Task: give the experimental result for KBe2B3O7 (Pmn21, 52 atoms per cell, 293 K, diffraction).
Answer: volume of the unit cell 583.8 Å³

Task: give the experimental result for Li2NiGe3O8 (P4332, 56 atoms per cell, diffraction).
Answer: volume of the unit cell 547.5 Å³

Task: give the experimental result for Sn3N4 (Fd-3m, 56 atoms per cell, powder X-ray diffraction).
Answer: volume of the unit cell 732.5 Å³

Q: What volume of the unit cell has been measured for NaYS2 (α-NaFeO2 type, R-3m, hexagonal axes, Z = 3, X-ray diffraction)?
A: 271.2 Å³.

Q: What volume of the unit cell has been measured for K3VO4 (β, I-42m, Z = 2, powder, X-ray diffraction)?
A: 285.2 Å³.

Task: give the experimental result for Cs2PtI6 (Fm-3m, 36 atoms per cell, diffraction).
Answer: volume of the unit cell 1466 Å³

Task: give the experimental result for Sb2Se3 (orthorhombic, Pnma, Z = 4, 40 K, Pnma setting, powder XRD).
Answer: volume of the unit cell 538.9 Å³

Task: give the experimental result for Cs3TaS4 (Pnma, 32 atoms per cell, 153 K, diffraction).
Answer: volume of the unit cell 1135 Å³

Q: What volume of the unit cell has been measured for NaKThF6 (P-3, Z = 2, single crystal, X-ray diffraction)?
A: 271.9 Å³.

Q: What volume of the unit cell has been measured for P2H9NO8 (P21/c, Z = 4, diffraction)?
A: 714.6 Å³.

Task: give the experimental result for BNi2 (C16, I4/mcm, 12 atoms per cell).
Answer: volume of the unit cell 105.8 Å³

Q: What volume of the unit cell has been measured for CsGd2Ag3Te5 (Cmcm, 44 atoms per cell, 293 K, diffraction)?
A: 1373 Å³.